First-principles data

| crystal | space group | case | functional | result | lab value |
|---|---|---|---|---|---|
| W-Mn compound WMn | Pm-3m | - | DFT (PBE) | formation energy 0.14 eV per atom | - |
| ScZn2 | P6/mmm | - | r²SCAN+rVV10 | formation energy -0.41 eV per atom | - |
| LiMnP | P4/nmm | - | r²SCAN+rVV10 | electron effective mass 0.83 electron masses | - |
| fcc LaH3 | - | - | DFT (LDA) | formation energy -0.71 eV per atom | - |
| RbCr5Te2Se6 | C2/m | - | r²SCAN fit to orders, mean field | mean-field Curie temperature by the fit to orders 300 K | - |
| Li4GeO4 | Cmcm | - | the RPA on the volume (on PBEsol's orbitals) | volume by the RPA 9.59 Å³ per atom | volume = 9.60 Å³/atom (diffraction) |
| Mn2SnS4 (manganese tin sulfide) | Cmmm | - | DFT (r2SCAN) | formation energy -0.83 eV per atom | - |
| Li-Mg-Tl compound LiMg2Tl | Fm-3m | - | DFT (r2SCAN) | phonon-limited resistivity at 300 K along the best direction in r2SCAN 29.29 μΩ cm; ratio of the highest to the lowest resistivity by direction in r2SCAN 1; phonon-limited resistivity at 77 K by Ziman's formula in r2SCAN 5.84 μΩ cm; rise of the phonon-limited resistivity with temperature at 300 K in r2SCAN 0.35 % per K; Drude lifetime of the electrons at 300 K in r2SCAN 10.2 fs; plasma energy in r2SCAN 4.05 eV | - |
| LuCuS2 (lutetium copper sulfide) | P3m1 | - | DFT (PBEsol) | lowest optical phonon at the zone centre (negative if imaginary) 87.15 cm⁻¹; mean lattice thermal conductivity at 300 K 6.981 W/(m K); lattice thermal conductivity across the c axis at 300 K 7.765 W/(m K); lattice thermal conductivity along the c axis at 300 K 5.411 W/(m K); mean lattice thermal conductivity at 300 K with a single isotope of each element 7.007 W/(m K) | - |
| KBiO2 (potassium bismuth oxide) | C2/c | - | r²SCAN+rVV10 | calculated least direct gap 2.02 eV | - |
| Ti2InN MAX phase | - | - | DFT (r2SCAN) | volume 14.3 Å³ per atom | - |
| WC-type MoP | - | -1% uniaxial strain parallel to [11-20] | PET-OMAD-S (machine-learned potential) | lowest optical phonon at the zone centre (negative if imaginary) 400.3 cm⁻¹ | - |
| rutile GeO2 | P42/mnm | -2.4% biaxial strain in the (001) plane | rigid-ion Morse (force field) | lowest optical phonon at the zone centre (negative if imaginary) 215.8 cm⁻¹ | - |
| zincite (ZnO) | - | - | GW (G0W0@PBE) | calculated smallest direct gap 1.958 eV | band gap = 3.37 eV (wurtzite) |
| CsBr4Cl | Pnma | - | hybrid DFT (HSE06) | calculated least direct gap 3.16 eV | - |
| Ti2NbB4 (titanium niobium boride) | Pmm2 | - | DFT (PBEsol) | density 5.65 g/cm³; states at Fermi level 0.22 per eV per atom | - |